According to r²SCAN, orthorhombic Sr3Ca4Ag4 (Immm) has a density of states at the Fermi level of 0.72 per eV per atom.

According to r2SCAN+rVV10, a Rh atom occupying a Co lattice site (Rh_Co) in a sheet of CoAlCl6 (1 in every 4 substituted) has a valence band maximum below the vacuum level of 7.33 eV.

At the r²SCAN level, Y2Pt3Al4Si (P-4m2) shows a shortest Pt–Al bond length of 2.42 Å, a shortest Al–Si bond length of 2.53 Å and a shortest Y–Al bond length of 3.17 Å.

According to r²SCAN, cubic NbMnFe4 (F-43m) (remark: metallic, and in good metals electrons carry most of the heat) has a PBEsol Wiedemann-Franz electronic thermal conductivity κel at 300 K of 35 W/mK, a K/G of 1.60, a longitudinal wave velocity of 6.14 km/s, a transverse sound velocity of 3.58 km/s, an average sound speed v_avg of 3.97 km/s, a θ_Debye of 501 K and a minimum lattice contribution to the thermal conductivity of 1.3 W/mK.

At the SevenNet-0 (machine-learned potential) level, trigonal Ge3Si2C (P3m1) (under biaxial strain of -1% in the (10-10) plane) shows a lowest optical phonon frequency at Γ (imaginary shown as negative) of 70.54 cm-1.

At the r²SCAN level, monoclinic Co2Ni8Zn (C2/m) shows a number of 3d electrons per cobalt atom in filled states of 7.7, an occupied Co 3d band centre relative to EF of -3.05 eV, a number of 3d electrons per nickel atom in filled states of 8.8, an occupied Ni 3d band centre relative to EF of -2.27 eV, a number of 3d electrons per zinc atom in filled states of 10 and an occupied Zn 3d band centre relative to EF of -7.46 eV.

According to r²SCAN, tetragonal SnGeMoO6 (P42nm) has a TCW of -73 K.

At the r²SCAN level, tetragonal Zr4AlGe (P4/mcc) shows a zirconium electric field gradient (Vzz) of 6.84 ×10²¹ V/m², an EFG asymmetry (Zr) of 0.24, a Zr quadrupolar coupling constant CQ (absolute value) of 29.1 MHz, a highest nuclear quadrupole resonance frequency of zirconium of 8.63 MHz, an aluminum electric field gradient (Vzz) of 1.34 ×10²¹ V/m² and an EFG asymmetry (Al) of 0.00.

In experiments on Sr2YNbO6 (P21/c) at ambient pressure, the band gap is 3.9 eV (powder, diffuse reflectance). At the GLLB-SC level, monoclinic Sr2YNbO6 (P21/c) (external pressure of 8 GPa) shows a calculated Eg of 6.22 eV.

At the GGA-PBEsol level, ilmenite ZnSnO3 shows a lowest optical phonon frequency at Γ (imaginary shown as negative) of 113.2 cm-1.

According to r²SCAN, La5PdSn2 (Pbam) has a number of 5s electrons per tin atom in filled states of 1.4, an occupied Sn 5s band centre relative to EF of -6.93 eV, a number of 5p electrons per tin atom in filled states of 3.0 and an occupied Sn 5p band centre relative to EF of -1.56 eV.

At the HSE level, Cu migration by the interstitial mechanism in Sc2O3 (Ia-3) (bixbyite, charge +2, unpaired electrons: 1) shows a 3D migration barrier of 0.79 eV.

According to r2SCAN+U, cubic Ba2YCrO6 (Fm-3m) has a number of 5p electrons per barium atom in filled states of 5.9, a barium 5p band centre (filled states only, valence band top at zero) of -10.94 eV, a number of 4d electrons per yttrium atom in filled states of 1.4, an yttrium 4d band centre (filled states only, valence band top at zero) of -2.86 eV, a number of 3d electrons per chromium atom in filled states of 3.9 and a chromium 3d band centre (filled states only, valence band top at zero) of -3.73 eV.

At the r²SCAN level, V4BC2 (Cmcm) shows a formation energy of -0.65 eV atom⁻¹.

According to r²SCAN, BaHg2 (Imma) has a lattice parameter a of 5.193 Å, a lattice parameter b of 8.143 Å, a c lattice constant of 8.934 Å, a mass per unit volume of 9.468 g/cc and an average distance from each atom to its closest neighbor of 3.188 Å.

According to r2SCAN + spin-orbit coupling, Zr2CuGe4 (Cmcm) (remark: The undoped crystal's own electrons and holes change the coefficient by 10 μV/K or more up to 10²¹ per cm³ at 300 K, up to 10²¹ at 600 K and up to 10²¹ at 900 K, and the second set's often at heavier doping and lower temperature too. Those values hang on the overlap, and on giving electrons and holes the same relaxation time) has a S (undoped, 300 K) of 6 μV/K.

According to r2SCAN+rVV10, monoclinic Y5GeTe5 (C2/m) has a mean atomic volume of 30.7 A^3/atom.

According to r²SCAN, cubic HfNb2O7 (Pa-3) has a calculated direct band gap of 4.27 eV.

According to r2SCAN+rVV10, monoclinic Ba6OSe3S2 (C2/m) has an elastic constant C44 of 29.8 GPa, an elastic constant C55 of 22.1 GPa, an elastic constant C66 of 19.7 GPa, an elastic constant C15 of 9.3 GPa, an elastic constant C25 of -3.8 GPa and an elastic constant C35 of -4.6 GPa.

According to r2SCAN+rVV10, monoclinic AgAsBr4 (C2/c) has an energy above hull (E_hull) of 24 meV atom⁻¹, an E_coh of 2.47 eV atom⁻¹ and a mass per unit volume of 4.96 g/cc.

At the r²SCAN level, monoclinic ordered Mg0.25Zn0.75S (Pm) shows an elastic constant C11 of 133 GPa, an elastic constant C12 of 44.5 GPa, an elastic constant C13 of 46.2 GPa, an elastic constant C22 of 116 GPa, an elastic constant C23 of 55.4 GPa and an elastic constant C33 of 115 GPa.

According to r²SCAN, hexagonal SrCdSi (P63/mmc) has a formation energy of -0.44 eV atom⁻¹.

According to r2SCAN+rVV10, orthorhombic SiNF (Pmn21) has a phonon free energy at 50 K of 100 meV atom⁻¹, a phonon free energy at 100 K of 99 meV atom⁻¹, a phonon free energy at 200 K of 93 meV atom⁻¹, a phonon free energy at 298 K of 82 meV atom⁻¹, a phonon free energy at 600 K of 17 meV atom⁻¹ and a phonon free energy at 1000 K of -118 meV atom⁻¹.

At the r²SCAN level, tetragonal SrNiGeN (P4/nmm) shows a strontium electric field gradient (Vzz) of 5.69 ×10²¹ V/m², an EFG asymmetry (Sr) of 0.00, a Sr quadrupolar coupling constant CQ (absolute value) of 41.9 MHz, a highest nuclear quadrupole resonance frequency of strontium of 6.99 MHz, a nickel electric field gradient (Vzz) of -2.09 ×10²¹ V/m² and an EFG asymmetry (Ni) of 0.00.

According to r2SCAN with HSE06 band edges, interstitial Cu (Cu_i) in orthorhombic P2O5 (Fdd2) has a (+1/+2) level relative to the valence band maximum of 2.12 eV, a (+1/+2) level's depth below the conduction band minimum of 5.50 eV, a (−1/+1) level relative to the valence band maximum of 5.05 eV and a (−1/+1) level's depth below the conduction band minimum of 2.57 eV.

At the r²SCAN level, Ag2Si (Fm-3m) shows a net magnetization of 0.00 μ_B/atom.

At the r2SCAN+DMFT at 600 K with U = 4 eV and a fixed double counting level, Mo3B2 (P4/mbm) (u: 4.0, double counting: fixed, bands: r2scan, kelvin: 600) shows a magnetic-ion share of the DMFT DOS at the gap edge where that share is smaller (0 if gapless or if a wide band sets the gap) of 0.00 %.

According to r2SCAN with HSE06 band edges, a F atom occupying an O lattice site (F_O) in ordered Hf0.5Zr0.5O2 (P-1) (2i site at (0.43, 0.17, 0.34)) (remark: further charges may be stable) has a no. of unpaired electrons for defect charge +1 of 0.00 and a no. of unpaired electrons for defect charge 0 of 1.

According to HSE, the (10-11) face of trigonal CoNi (P-3m1) (8.2-Å-thick slab) has a calculated Eg of 0.00 eV.

According to r2SCAN+rVV10, tetragonal KInI2 (P4/mmm) has an average K Bader charge of 0.82 e, an average In Bader charge of 0.62 e and an average I Bader charge of -0.72 e.

At the r²SCAN level, TaIrTiAl (F-43m) (remark: not the ground state) shows a mean atomic volume of 15.7 A^3/atom.

According to r²SCAN, tetragonal La3Al2O7 (I4/mmm) has a visible transmittance T_vis at a film thickness of 10 nm of 85 %, a width of the energy range where the principal components of Re ε differ in sign of 0.42 eV and a mean ε2 over 800–2500 nm (interband only, no Drude term) of 2.1.